Simulation summary

F8 Na2 Pb1 U1 (Pmmm, No. 47) | r²SCAN+U | electron DOS effective mass: 37 mₑ | electron effective density of states (Nc) at room temperature: 5.7e+21 per cm³ | gap to the next-higher conduction band in the same spin channel: 0.02 eV | hole density-of-states effective mass: 19 mₑ | VB effective density of states at room temperature: 2e+21 per cm³ | spacing between the uppermost valence band and the next one of like spin: 0.12 eV
Ba1 Ni2 O7 Pb2 (I4/mmm, No. 139) | SevenNet-0 (machine-learned potential) (remark: not the ground state) | bulk elastic modulus: 128 GPa
Au2HgSiS2Se2 (Fmm2) | PET-MAD-S 1.6+D3(BJ) (machine-learned potential) | minimum optical phonon frequency ω$_{min}$ at the Γ point (imaginary modes negative): -31.58 1/cm
Hg3 Mg3 S4 Se2 (Cm, No. 8), in the unit cell of Cd$_3$Hg$_3$Se$_2$S$_4$ | PET-MAD-S 1.6 (machine-learned potential) | minimum optical phonon frequency ω$_{min}$ at the Γ point (imaginary modes negative): 27.27 1/cm
Ag1 Ba2 In7 (P$\bar{4}$m2, No. 115) | LAK (remark: doubtful: it includes the strain energy of another functional's geometry) | E$_{form}$: -0.42 eV atom⁻¹
As2 Au2 Ca1 Rb1 (P$\bar{6}$m2, No. 187) | DFT-r2SCAN | bulk elastic modulus: 49 GPa
ordered In$_{0.5}$Al$_{0.5}$Sb (R3m, No. 160), manganese replacing indium (Mn$_\text{In}$) | r²SCAN+rVV10 with HSE06 band edges (remark: further charges may be stable) | no. of unpaired electrons for defect charge -1: 5
Sc3 Se1 (Cmcm, No. 63), (001) slab, top layer a half-occupied layer of ScSe, then Sc | DFT-r2SCAN | isotropic part of the surface stress tensor (positive for tension): 0.5 N/m
Au3 In4 K1 (P4/mmm, No. 123) | DFT-r2SCAN | E$_{form}$: -0.33 eV atom⁻¹
ureyite (NaCrSi$_2$O$_6$) | r²SCAN+U | mean vibrational wavenumber of the Na sublattice: 206 1/cm | mean vibrational wavenumber of the Cr sublattice: 322 1/cm | mean vibrational wavenumber of the Si sublattice: 592 1/cm | mean vibrational wavenumber of the O sublattice: 525 1/cm
O24 P5 Rh6 V1 (Amm2, No. 38) | DFT-r2SCAN | Fröhlich hole–LO-phonon coupling constant α: 1.14 | large hole polaron binding energy: 111.7 meV
Co1 Ni1 Sc2 (P4/mmm, No. 123) | r²SCAN + SOC | orbital moment per Co atom (M ∥ c): 0.043 μ_B | orbital moment per Ni atom (M ∥ c): 0.026 μ_B | orbital magnetic moment of cobalt with spins along the a axis: 0.042 μ_B | orbital magnetic moment of nickel with spins along the a axis: 0.020 μ_B
Li2ThCl8 (C2/m) | r²SCAN+rVV10 | E above hull: 116 meV per atom | cohesive energy per atom: 3.70 eV atom⁻¹ | ρ$_{calc}$: 2.74 g/cm3 | heat of formation with spin-orbit effects included: -1.872 eV atom⁻¹
Ti4SnBiN2 (P-6m2), (11-20) surface, 8.0 Å film | DFT-HSE06 (remark: doubtful: it includes the strain energy of another functional's geometry) | surface formation energy: 1.31 J/m²
Cl6 Cr1 Mg1 Rb1 (P312, No. 149), treated as non-magnetic | DFT-r2SCAN | energy referenced to the state obtained from a ferromagnetic (FM) initial guess: 2976 meV per Cr atom
Cl1 Fr1 (Pm$\bar{3}$m, No. 221) | r²SCAN+rVV10 | closest Fr–Cl contact distance: 3.61 Å
Ir1 O6 Ru2 (P321, No. 150) | DFT-HSE06 | calculated spin-resolved band gap (one channel): 1.41 eV
ordered In$_{0.75}$Al$_{0.25}$As (P3m1, No. 156), (0001) biaxial strain, ε$_∥$ = +1.5%, ε$_⊥$ = 0 | DFT (LDA) | strain energy: 5.285 meV per atom | direction-averaged in-plane stress σ$_{ip}$ (positive for tension): 2.096 GPa
Ca1 La3 Ni8 (R3m, No. 160) | DFT-r2SCAN | bulk elastic modulus: 108 GPa
Mg1 O10 P2 Ti2 (P2$_1$/c, No. 14) | r²SCAN0, of the electrons alone, at long wavelengths | birefringence: 0.135 | refraction index: 1.791
Na2Si2S5 (Cmcm), wavelength: 355, thickness: 2000, diameter: 80, bias: 5, gap: HSE06, bands: semilocal, hole mobility: 0.8 | a device simulation on DFT inputs (remark: with an input set by hand) | μ$_p$ in the photodiode: 0.8 cm²/(V s)
C$_2$H$_2$N$_2$S (Pnma, No. 62) | r²SCAN-L | CBM effective mass: 1.91 mₑ
TaWAs2 (Imm2) | PET-OMAD-S (machine-learned potential) (remark: without LO-TO splitting) | highest-frequency Γ mode without LO–TO splitting: 271 1/cm
V4Zn5 (I4/mmm) | DFT-r2SCAN | V/N: 13.7 Å3/atom; vs lab value: volume 14.22 Å³/atom (diffraction)
Hg1 O1 Pb1 (P4/nmm, No. 129) | r²SCAN+rVV10 | imaginary part of the dielectric constant due to interband transitions at 3 eV: 20 | imaginary part of the dielectric constant due to interband transitions at 5 eV: 4.6
Y6Ir2In (Immm) | DFT-r2SCAN | ρλ product along the least favorable axis: 47.1 ×10⁻¹⁶ Ω m²
F3 Li6 Ni1 O6 V2 (P$\bar{3}$1m, No. 162) | r²SCAN+U | E$_{form}$: -2.56 eV atom⁻¹
Al1 Ge1 Re1 (I4mm, No. 107) | HSE06 with spin-orbit coupling where it matters, averaged at 300 K, over all directions | direction-averaged hole mass from HSE06: 0.30 mₑ
Al2 Co1 (P$\bar{6}$2m, No. 189) | DFT-r2SCAN | volume-normalised absorption cross-section of a small spherical particle in water over 400–700 nm: 11 μm²/μm³ | volume-normalised absorption cross-section of a small spherical particle in water over 700–1350 nm: 5.8 μm²/μm³
pseudo-hollandite TlCr$_5$Se$_8$ | r²SCAN shifted to the HSE06 gap | calculated blueshift of the absorption onset from the bandgap: 0.33 eV | direct absorption onset at α = 10 μm⁻¹: 1.38 eV | α$_{dir}$(589 nm): 29 per μm | maximum theoretical PV efficiency for a 0.5-micrometer-thick absorber (direct absorption only): 22.6 %
Bi6 O12 Os1 (R$\bar{3}$, No. 148) | OFR2 | density of states within about 0.4 eV of the Fermi energy: 0.324 states/eV per atom
BaPu4S8 (C2/m) | r²SCAN+rVV10 | magnetic moment: 1.38 Bohr magnetons per atom